[r2SCAN meta-GGA] PdTe2 (palladium ditelluride) (P-3m1, trigonal) (remark: without LO-TO splitting): top zone-centre optical mode = 180 1/cm
[HSE06 hybrid DFT] NaIn(CO3)2 (R-3, rhombohedral) (remark: without LO-TO splitting): top zone-centre optical mode = 1458 1/cm
[r2SCAN meta-GGA] SrBi2Al2O7 (C2/m, monoclinic) (remark: without LO-TO splitting): top zone-centre optical mode = 740 1/cm
[r²SCAN+rVV10] KScTe2 (P3m1) (remark: without LO-TO splitting): top zone-centre optical mode = 241 1/cm
[DFT (PBEsol)] In2S3 (R-3c) (remark: without LO-TO splitting): top zone-centre optical mode = 334 1/cm [measured: In2S3 (beta, I41/amd): highest zone-centre phonon 368 cm⁻¹ (300 K, Raman)]
[DFT (PBE)] Ga2AlNAs2 (I-4m2) (remark: without LO-TO splitting): top zone-centre optical mode = 442 1/cm
[PET-OMat-S (machine-learned potential)] Ag3Rh (P-6m2, hexagonal) (remark: without LO-TO splitting): top zone-centre optical mode = 189 1/cm
[r2SCAN meta-GGA] α-lead orthovanadate (remark: without LO-TO splitting): top zone-centre optical mode = 850 1/cm
[r2SCAN meta-GGA] Tl2HgSnS4 (I-42m, tetragonal) (remark: without LO-TO splitting): top zone-centre optical mode = 347 1/cm
[PET-OMat-S+D3(BJ) (machine-learned potential)] LiBGeS4 (I-4, tetragonal) (remark: without LO-TO splitting): top zone-centre optical mode = 666 1/cm
[DFT (PBEsol)] hexagonal close-packed metallic lead (remark: without LO-TO splitting): top zone-centre optical mode = 67 1/cm
[r²SCAN+rVV10] TbBiTe3 (R3m, rhombohedral) (remark: without LO-TO splitting): top zone-centre optical mode = 154 1/cm
[MACE-MPA-0 (machine-learned potential)] GeNi3Si4 (R3, rhombohedral) (remark: without LO-TO splitting): top zone-centre optical mode = 316 1/cm
[MACE-MPA-0+D3(BJ) (machine-learned potential)] KVF3 (potassium vanadium trifluoride) (Pm-3m, cubic), in the unit cell of KMgF3 (remark: without LO-TO splitting): top zone-centre optical mode = 650 1/cm
[rigid-ion Morse (force field)] MgCaO2 (R-3m, rhombohedral) (remark: without LO-TO splitting): top zone-centre optical mode = 622 1/cm
[r²SCAN+rVV10] SnB2O3F2 (P31m) (remark: without LO-TO splitting): top zone-centre optical mode = 1021 1/cm
[PET-OMAD-S (machine-learned potential)] hcp rhenium (remark: without LO-TO splitting): top zone-centre optical mode = 147 1/cm
[r²SCAN+rVV10] Tl2CdTe2 (Cmc21) (remark: without LO-TO splitting): top zone-centre optical mode = 139 1/cm
[DFT (PBE)] α-Sn (Fd-3m), at 6 GPa (remark: without LO-TO splitting): top zone-centre optical mode = 205 1/cm [measured: Sn (diamond cubic (alpha-Sn), Fd-3m): highest zone-centre phonon 198 cm⁻¹ (film, 300 K, Raman spectroscopy)]
[r2SCAN meta-GGA] ordered Ta0.25Nb0.75 (P4/mmm, tetragonal) (remark: without LO-TO splitting): top zone-centre optical mode = 213 1/cm
[r2SCAN meta-GGA] Y2PtSe2 (P-3m1, trigonal) (remark: without LO-TO splitting): top zone-centre optical mode = 209 1/cm
[PET-OMAD-S (machine-learned potential)] CaH2 (calcium hydride) (Fm-3m, cubic) (remark: without LO-TO splitting): top zone-centre optical mode = 957 1/cm
[PET-OMAD-S (machine-learned potential)] Li3Au (Fm-3m, cubic) (remark: without LO-TO splitting): top zone-centre optical mode = 375 1/cm
[PET-OMAD-S (machine-learned potential)] CsNaGe2Br6 (Pm, monoclinic) (remark: without LO-TO splitting): top zone-centre optical mode = 213 1/cm